Computed values

Crystal, Symmetry, Case, Functional, Remark, Result, observed
WMo3STe7, P3m1, -, rev-vdW-DF2, -, formation energy -0.27 eV per atom, -
InGaN2, R-3m, -, PBEsol, -, mean electron effective mass 0.28 electron masses, -
K4B3N3, P321, -, r2SCAN, -, volume 33.7 Å³ per atom, -
LiIrS2, R-3m, -, r2SCAN, -, formation energy -0.83 eV per atom, -
CsRuO3, P6_3/mmc, -, r²SCAN+rVV10, -, largest atomic moment 1.63 μB; magnetisation 0.39 T, -
Ni2Ta4O11, P1, -, PBE, -, largest atomic moment 1.19 μB; magnetisation 0.11 T; lead of parallel spins over the best other order 2 meV per magnetic atom, -
rocksalt SrO, Fm-3m, -, PBE, -, calculated band gap 3.33 eV, band gap = 5.7 eV
Na3BaIO6, C2, -, the learned potential PET-MAD, -, "height above the crystal of the lowest other structure found, in a learned potential at its own relaxed structures -123 meV per atom", -
GaAlN2, R3m, +1.6% biaxial strain in the (0001) plane, r2SCAN, -, mean electron effective mass 0.23 electron masses, -
NaTl-type LiZn, Fd-3m, -, PET-OMat-S (machine-learned potential), -, volume 14.6 Å³ per atom, volume = 15.14 Å³/atom (diffraction)
BaSrI4, P2_1/m, -, HSEsol, -, volume 44.6 Å³ per atom, -
InAlP2, P-4m2, +1.6% biaxial strain in the (100) plane, PBE, doubtful, mean electron effective mass 0.16 electron masses, -
MgMn2O4, I4_1/amd, "double counting: following, kelvin: 600", PBEsol+DMFT at 600 K, -, "magnetic ions' share of the states at the poorer edge of the gap by DMFT, taken as 0 if there is no gap or a wide band sets it 62 %", -
ZnO, F-43m, -, PBEsol on HSE06 bands with spin–orbit coupling, -, "electron mobility at 300 K (mean over directions) 310.7 cm²/(V s); electron mobility at 300 K (along the stress) 310.7 cm²/(V s); electron mobility at 300 K (across the stress, on average) 310.7 cm²/(V s)", "ZnO (wurtzite, P63mc): electron mobility = 200 cm²/(V s) (bulk)"
Ho2S3, R-3c, -, r2SCAN, -, density 5.69 g/cm³; energy above competing phases 18 meV/atom, "Ho2S3 (monoclinic, P21/m): density = 5.92 g/cm³"
MgZnAl4O8, F-43m, -, PBEsol, -, mean electronic relative permittivity 3.272; mean lattice thermal conductivity at 300 K 26.43 W/(m K); mean lattice thermal conductivity at 300 K with a single isotope of each element 27.25 W/(m K); long-wavelength refractive index (mean over directions) 1.809; birefringence (extraordinary less ordinary index) 0.000, -
zincblende SiGe, -, "-1.5% biaxial strain in the (001) plane, other dimensions held", WC, -, hole mass (harmonic mean over directions) 0.155 m_e, -
TlHS, Cmc2_1, -, HSE06+D3, -, net magnetic moment 0.00 μB per atom, -
Zr3TiO8, P1, -, r2SCAN, -, formation energy -3.62 eV per atom, -
Mg2GaSbO6, R3, -, r2SCAN, -, mean electron effective mass 0.37 electron masses, -
Na2GeP2, Ibam, -, r2SCAN, -, net magnetic moment 0.00 μB per atom, -
ZrSi2-type LuGe2, -, -, "r²SCAN, for the best-conducting or the mean polarisation", -, energy of the lowest plasmon for the best-conducting or the mean polarisation 16.43 eV, -
InBNP, P3m1, -, r2SCAN, -, formation energy -0.26 eV per atom, -
LuBe2CN, P3m1, -, G₀W₀@r²SCAN (with r²SCAN's spin-orbit coupling added), -, calculated least direct gap by G0W0 with spin-orbit coupling 2.45 eV; calculated excess of the least direct gap over the band gap by G0W0 with spin-orbit coupling 0.98 eV, -
AgTeI, P4_1, -, r²SCAN+rVV10, -, formation energy -0.15 eV per atom, -
K2Zr(BO3)2, R-3m, -, HSE06, -, net magnetic moment 0.00 μB per atom, -
Li2PtSi, P63/mmc, -, r2SCAN, -, mean ε2 of the transitions between bands from 800 to 2500 nm 8.0; mean absorption of a small sphere in water from 700 to 1350 nm 11.6 μm² per μm³; mean absorption of a small sphere in water from 400 to 700 nm 25.5 μm² per μm³, -
GeSiC, Imm2, "+2% biaxial strain in the (001) plane, other dimensions held", RPBE, -, calculated band gap 0.00 eV, -
ilmenite-type ZnGeO3, R-3, -, "r²SCAN+U, scaled to measurement", -, energy of Mn²⁺'s emission from r2SCAN+U 1.90 eV, -
Be4Se3S, P-43m, -, PET-OMAD-S (machine-learned potential), -, shear modulus (Hill average) 54.14 GPa; Young's modulus (Hill average) 132.3 GPa; highest zone-centre vibration of the computed cell 613.6 cm⁻¹; energy of mixing from BeSe and BeS in the F-43m structure 10.80 meV/atom; Poisson's ratio (Hill average) 0.222; longitudinal speed of sound in a polycrystal 6.224 km/s, -
MgPo, F-43m, -, HSEsol, -, volume 36.1 Å³ per atom, -
Mg3Mn2VO6, C2, -, r²SCAN+U, -, volume 10.0 Å³ per atom, -